compound & method & cell volume V \\
\hline
TmHg3 (Ni3Sn type, P63/mmc, Z = 2) & experiment & 177.2 Å³, or 22.15 Å³ per atom \\
Ti2Fe (Fd-3m, 96 atoms per cell) & experiment & 1454 Å³, or 15.15 Å³ per atom \\
FeTiO3 (ilmenite, R-3, hexagonal axes, Z = 6, natural lunar crystal, near stoichiometric, X-ray diffraction) & experiment & 315.5 Å³, or 10.52 Å³ per atom \\
HoFe2B2 (ThCr2Si2 type, I4/mmm, 10 atoms per cell, 298 K) & experiment & 117.2 Å³, or 11.72 Å³ per atom \\
Ag2P2PdO7 (C2/c, Z = 4, 293 K, diffraction) & experiment & 657.9 Å³, or 13.71 Å³ per atom \\
Ti3AlN (Pm-3m, Z = 1, powder) & experiment & 69.53 Å³, or 13.91 Å³ per atom \\
KPH3O4F (P21/c, 40 atoms per cell, 250 K, diffraction) & experiment & 476.5 Å³, or 11.91 Å³ per atom \\
LaOFeAs (tetragonal ZrCuSiAs-type, P4/nmm, 8 atoms per cell, 175 K, neutron powder diffraction) & experiment & 141.9 Å³, or 17.74 Å³ per atom \\